DFT results

We ran r2SCAN+rVV10 on C₁₃H₁₇NO₃ in Cc, monoclinic and found that its m_e* at 18° from [101̄] is 4.1 m_e, its electron effective mass along b is 8.1 m_e and its m_e* at 8° from [101] is 18 m_e.

We ran PBEsol on PdC2 in Pa-3 and found that its lowest ω_opt(Γ) (< 0 if imaginary) is 91.82 cm-1.

We ran r2SCAN on fluorine at an interfacial interstitial position in the NiSi₂(110)/Si(110) contact (sheet concentration of 1.59×10¹⁴ atoms/cm²) (remark: another sort of site lies lower; a lone dopant may differ; an idealized interface; this method failed its lab check) and found that its interface segregation energy E_seg with respect to bulk Si is -0.68 eV, its ΔE_seg (NiSi₂ bulk → interface) is -1.93 eV, its site energy inside NiSi₂ with respect to that inside Si is 1.25 eV and its Schottky barrier height change for electrons relative to the clean interface is -0.16 eV.

When KTlGa₂Cl₈ in R3̄, rhombohedral is calculated with r2SCAN+rVV10 shifted to the HSE06 gap, the zero-frequency electronic refractive index is 1.73, the optical dielectric constant is 2.98, the 589 nm refractive index is 1.75, the birefringence in the long-wavelength limit is 0.008, the optical anisotropy Δn (589 nm) is 0.008 and the Abbe number is 39.

We ran r2SCAN on Ni₅Al₃ in Cmmm, orthorhombic and found that its ħω_p is 4.05 eV, its v_F,rms is 3.90 ×10⁵ m/s, its interconnect figure of merit ρλ is 12.7 ×10⁻¹⁶ Ω m², its ħω_p,min is 3.35 eV, its max. plasma freq. is 4.50 eV and its resistivity–mean free path product along the best axis is 10.7 ×10⁻¹⁶ Ω m².

When C₈H₈O₄Zn in P1̄, triclinic is calculated with r2SCAN+rVV10, the volume per atom is 9.3 Å³/atom. Experiment gives it a volume of 9.98 Å³/atom (293 K, diffraction).

We ran r2SCAN on La₄PtZn₃ in P4/mmm, tetragonal and found that its bare intraband plasma frequency ħω_p is 3.81 eV, its lowest unscreened intraband plasma energy over electric-field directions is 2.84 eV, its first (lowest) plasmon energy is 11.73 eV, its −ε_1/ε_2 at 633 nm is 0.23, its solar absorptance of an opaque sample is 38 % and its luminous transmittance of a 10 nm thick film is 23 %.

We ran PBEsol on NbW3Ni4Ge4 in Pm (+1.5% biaxial strain in the (001) plane) and found that its average DOS within approximately ±0.4 eV of the Fermi level is 0.482 states/eV per atom, its strain-induced change in total energy is 6.153 meV per atom and its mean in-plane stress (negative in compression) is 4.886 GPa.

When ErTc2 in P63/mmc is calculated with r2SCAN, the Er 5d electron count per atom (filled states) is 2.2, the band center ε_5d − E_F of occupied Er states is -2.12 eV, the Tc 4d electron count per atom (filled states) is 6.1 and the band center ε_4d − E_F of occupied Tc states is -2.44 eV.

When the (105) surface of Sc4Ag3Zn3 in P4/mmm is calculated with r2SCAN, the E_surf is 1.32 J/m2.

When Sc₂AuAl in Amm2, orthorhombic is calculated with r2SCAN, the net spin moment with SOC is 0.27 μB per formula unit.

We ran r2SCAN on Sr6Ag2In in Immm and found that its average net Bader charge per Ag atom is -1.71 e and its average net Bader charge per In atom is -2.49 e.

We ran HSE06+SOC on conduction electrons in TiCoAs in Pnma, orthorhombic and found that its 600 K Seebeck coefficient when doped to 1e+18 carriers per cubic centimeter is -16 uV/K, its 600 K Seebeck coefficient when doped to 1e+19 carriers per cubic centimeter is -17 uV/K, its 600 K Seebeck coefficient when doped to 1e+20 carriers per cubic centimeter is -23 uV/K and its 600 K Seebeck coefficient when doped to 1e+21 carriers per cubic centimeter is -46 uV/K.

When InAlMo2O8 in P-3m1 (+0.5% biaxial strain in the (0001) plane) is calculated with PBEsol, the lowest ω_opt(Γ) (< 0 if imaginary) is 26.56 cm-1, the average ε_∞ is 3.683, the isotropically averaged refractive index n(λ → ∞) is 1.919 and the optical birefringence (extraordinary minus ordinary) is -0.100.

When CuHgSCl in Pbam, orthorhombic is calculated with r2SCAN+rVV10, the density-of-states mass of conduction electrons is 0.33 m_e, the effective conduction band density of states (300 K) is 4.7e+18 per cm³, the energy of the next conduction band above the lowest one is 0.54 eV, the effective hole mass is 1.4 m_e, the m_dh* is 4.1 m_e and the 300 K effective density of valence-band states N_V is 2.1e+20 per cm³.

When C₆H₄N₂O₇U in P2₁2₁2₁, orthorhombic is calculated with r2SCAN+rVV10, the calculated E_g is 2.57 eV.